Calculated properties

Compound, Symmetry, Case, experiment, Method, Result
monoclinic EuB₄O₇ (europium(II) tetraborate), C2, -, -, r2SCAN meta-GGA, theoretical minimum direct energy gap 2.38 eV
alpha-LiAlO2, R-3m, at 4.5 GPa, LiAlO2 (P41212) at ambient pressure: volume = 10.52 Å³/atom (diffraction), PET-MAD-S 1.6 (machine-learned potential), volume 7.7 Å^3/atom
ThNiAl2Si, I4mm, -, -, r2SCAN meta-GGA, formation energy from the elements -0.71 eV atom⁻¹
monoclinic ReBe₃ZnN₅, Cc, -, -, r2SCAN meta-GGA, formation energy from the elements -0.63 eV atom⁻¹